Calculated properties

CdHg3Ge2Si2P8 (space group C2) by HSEsol -> calculated E<sub>gap</sub> 0.00 eV
trigonal GaBAs<sub>2</sub> (space group P3m1), under biaxial strain of +2.4% in the (0001) plane by PBEsol+D3 -> calculated E<sub>gap</sub> 0.00 eV
Cs2Sr2USe6 (space group C2/m) by r2SCAN+rVV10 -> calculated E<sub>gap</sub> 0.98 eV
cubic trisilver arsenate (space group P-43n), under biaxial strain of +3% in the (001) plane by HSE06 hybrid DFT -> calculated E<sub>gap</sub> 1.21 eV; vs lab value: unstrained Ag3AsO4 (P-43n): band gap 1.55 eV (powder, diffuse reflectance)
tetragonal Ag<sub>2</sub>WSe<sub>4</sub> (silver tungsten selenide) (space group I-42m) by r2SCANh -> calculated E<sub>gap</sub> 1.69 eV
monoclinic Ba<sub>6</sub>Te<sub>5</sub>Se (space group C2/m) by HSE06 hybrid DFT -> calculated E<sub>gap</sub> 2.34 eV
Zn5S3Se2 (space group Imm2), (100) surface, 7.7 Å film by HSE06 hybrid DFT -> calculated E<sub>gap</sub> 3.37 eV
Ni4Pt5Zn (space group P4/mmm) by r2SCAN meta-GGA -> calculated E<sub>gap</sub> 0.00 eV
rhombohedral Ca<sub>8</sub>Ga<sub>12</sub>O<sub>25</sub>(O<sub>2</sub>) (space group R3m) by HSEsol -> calculated E<sub>gap</sub> 4.48 eV
Zn2SnSiP4 (space group I-4) by DD-r2SCANH with spin-orbit coupling -> calculated E<sub>gap</sub> 2.03 eV
cubic Fr<sub>2</sub>BaSrF<sub>6</sub> (francium barium strontium fluoride) (space group Fm-3m), under biaxial strain of +2% in the (111) plane by r2SCAN+D3(BJ) -> calculated E<sub>gap</sub> 6.26 eV
monoclinic aluminium oxide hydroxide (space group C2/m) by r2SCAN meta-GGA -> calculated E<sub>gap</sub> 5.73 eV
β-Zr<sub>2</sub>N<sub>2</sub>S by HSE06 hybrid DFT -> calculated E<sub>gap</sub> 1.42 eV; vs lab value: Zr2N2S (P63/mmc): optical gap 2.9 eV (film, nanostructure, 99 nm, ellipsometry)
RbTi2Cl6 (space group C2/m) by HSE06 hybrid DFT -> calculated E<sub>gap</sub> 0.99 eV
triclinic SrBi<sub>6</sub>V<sub>4</sub>O<sub>20</sub> (strontium bismuth vanadium oxide) (space group P-1) by GW (G₀W₀@r2SCAN) -> calculated E<sub>gap</sub> 4.53 eV
tetragonal NaGaSnS<sub>4</sub> (sodium gallium tin sulfide) (space group I-4) by HSE06 hybrid DFT -> calculated E<sub>gap</sub> 3.50 eV
Al3NPAs (space group P3m1) by CAM-B3LYP -> calculated E<sub>gap</sub> 3.06 eV
Ga4BAs3Sb2 (space group R3m) by DFT (PBEsol) -> calculated E<sub>gap</sub> 0.00 eV
Cs2MnTe2 (space group Ibam) by HSE06 hybrid DFT -> calculated E<sub>gap</sub> 3.16 eV
VI2Br (space group Amm2) by HSE06 hybrid DFT -> calculated E<sub>gap</sub> 1.75 eV
triclinic Ca<sub>4</sub>SnN<sub>4</sub> (calcium tin nitride) (space group P-1), constrained to the Ca<sub>4</sub>TiN<sub>4</sub> lattice by HSE06 hybrid DFT -> calculated E<sub>gap</sub> 2.23 eV
orthorhombic Na<sub>2</sub>HgS<sub>2</sub> (sodium mercury sulfide) (space group Pbca) by HSE06 hybrid DFT -> calculated E<sub>gap</sub> 3.29 eV
Ag2Li2TiS4 (space group I-42m), -2% uniaxial strain along [001] by HSE06 hybrid DFT -> calculated E<sub>gap</sub> 2.89 eV
filled skutterudite LaOs<sub>4</sub>Sb<sub>12</sub> by r2SCAN+rVV10 -> calculated E<sub>gap</sub> 0.00 eV; vs lab value: band gap 0 eV (filled skutterudite, a metal, no gap)